Within PET-OMAD-S+D3(BJ) (machine-learned potential), CaYAgTe3 (Cmcm) (remark: without LO-TO splitting) is found to have a highest phonon wavenumber at q = 0 (without LO–TO splitting) of 186 1/cm.

Within r2SCAN+U, the (10-14) surface plane of VSiF6 (No. 148) (F termination above F and VSiF2) is found to have a filled surface-state level above E_v of 0.26 eV, a depth of empty surface states below the conduction band minimum of 1.64 eV and a directionally averaged tensile surface stress of 0.5 N/m.

Within r²SCAN, Y2Mn2Co15 (No. 166) is found to have a magnetization M of 1.66 μB per atom.

Na2Fe2OSe2 (No. 139) was studied in CHGNet 0.3.0 (machine-learned potential), where its single-crystal elastic constant C44 equals 5.43 GPa, its polycrystalline Poisson's ratio ν (Hill average) equals 0.395, its isotropic aggregate V_P equals 3.919 km/s, its transverse sound velocity v_t of the polycrystalline aggregate equals 1.631 km/s and its Debye temperature Θ_D from the average sound velocity equals 208.6 K. When Na2Fe2OSe2 (I4/mmm) is measured, the Debye temperature is 277 K (polycrystal, calorimetric, T^3 term of low-temperature heat capacity).

Within r²SCAN, Ca4IrO6 (No. 167) is found to have an average net Bader charge per Ca atom of 1.56 e, an average net Bader charge per Ir atom of 1.58 e and an average net Bader charge per O atom of -1.30 e.

Cs2Cr2USe6 (C2/m) (at 600 K) was studied in r2SCAN+rVV10, where its v_median of heat carriers along the axis of smallest κ equals 1.2 km/s and its median heat-carrier lifetime in the least thermally conductive direction equals 6.3 ps.

ScZr4Te8 (No. 166) was studied in r2SCAN+rVV10, where its second-order elastic constant C11 equals 98.6 GPa, its second-order elastic constant C12 equals 24.3 GPa, its second-order elastic constant C13 equals 28.6 GPa, its second-order elastic constant C33 equals 74.3 GPa, its second-order elastic constant C44 equals 31.8 GPa and its second-order elastic constant C14 equals -10.2 GPa.

Within r²SCAN, BaMg2Ir2 (No. 139) is found to have a V/N of 22.1 Å^3/atom.

Within r2SCAN with spin–orbit coupling, n-type carriers in KScS2 (No. 166) is found to have a thermoelectric power (TEP) at 300 K with doping of 1e+18 per cubic centimetre of -580 μV/K, a thermoelectric power (TEP) at 300 K with doping of 1e+19 per cubic centimetre of -382 μV/K, a thermoelectric power (TEP) at 300 K with doping of 1e+20 per cubic centimetre of -194 μV/K and a thermoelectric power (TEP) at 300 K with doping of 1e+21 per cubic centimetre of -61 μV/K.

Within r²SCAN, Mg7Rh2Sn2 (No. 71) is found to have a second-order elastic constant C55 of 46.8 GPa and a second-order elastic constant C66 of 26.8 GPa.

Within r²SCAN, the (11-20) surface of CdHgZn3Te5 (R3m) (4.4 Å film) is found to have a calculated energy band gap of 2.27 eV.

Ba2Pd6AuSi (No. 12) was studied in r²SCAN, where its principal component of the electric field gradient at the barium site equals 2.10 ×10²¹ V/m², its Ba quadrupolar coupling constant C_Q (absolute value) equals 12.0 MHz, its highest NQR transition frequency for Ba equals 6.05 MHz, its principal component of the electric field gradient at the silicon site equals -4.95 ×10²¹ V/m² and its silicon electric field gradient (EFG) asymmetry parameter equals 0.35.

Within r2SCAN+rVV10, K2LiScI2Br4 (No. 87) (+1.5% biaxial (110) strain at constant perpendicular cell length) is found to have a ΔE vs. the undeformed cell of 2.148 meV per atom and an average in-plane normal stress (+ tensile, − compressive) of 0.699 GPa.

YScIrZn (F-43m) was studied in LAK, where its E_form equals -0.72 eV per atom.

Within r²SCAN, Sc2Te (No. 139) is found to have a second-order elastic constant C11 of 114 GPa, a second-order elastic constant C12 of 58.8 GPa, a second-order elastic constant C13 of 46.8 GPa, a second-order elastic constant C33 of 141 GPa, a second-order elastic constant C44 of 39.9 GPa and a second-order elastic constant C66 of 72.9 GPa.

ZrSeS (No. 31) was studied in r2SCAN+rVV10, where its electron effective mass along b equals 0.36 mₑ and its electron effective mass along [100] equals 0.74 mₑ.

The (001) surface plane of Ni8Sn2Sb (No. 71) (10.9 Å thick film) was studied in GGA-PBEsol, where its electronic DOS in a window of about ±0.2 eV centered on the Fermi energy equals 0.797 states/eV per atom.

LiMg2Sc2AsS4 (C2/m) was studied in TASK, where its calculated energy band gap equals 0.81 eV.

Within r²SCAN, phospham (No. 19) is found to have an average phonon frequency of the P atoms of 592 1/cm, an average phonon frequency of the N atoms of 674 1/cm and an average phonon frequency of the H atoms of 1654 1/cm.

R-3m RbPrSe2(10-14) on Fd-3m Si(110) was studied in r2SCAN+rVV10 with HSE06 band edges (remark: 4f levels left out), where its hole barrier from RbPrSe2 into Si equals -1.01 eV and its electron barrier from Si into RbPrSe2 equals 0.39 eV.

Cr4O(PO4)2 (P21/c) was studied in r2SCAN+U, where its mean Cr Bader volume equals 11.2 Å^3, its mean P Bader volume equals 2.8 Å^3 and its mean O Bader volume equals 13.7 Å^3.

Sn on the In site (Sn_In) in indium antimonate (No. 14) (at the chemical potential limit most favorable to the defect) was studied in r2SCAN with HSE06 band edges, where its midgap formation energy equals -1.33 eV.

glassy 46.4HfO2-19Al2O3-34.5ZrO2 (mol%) was studied in r2SCAN+rVV10 (remark: a learned potential made the glass), where its harmonic specific heat at 500 K equals 0.463 J/(g K) and its harmonic specific heat at 600 K equals 0.481 J/(g K).

Si on As's site in HfAs2O7 (P21/c) (site 4e at 0.28 0.69 0.57) was studied in r2SCAN with HSE06 band edges (remark: further charges may be stable), where its unpaired-electron count n_unp at a net charge of 0 equals 1 and its unpaired-electron count n_unp at a net charge of -1 equals 0.00.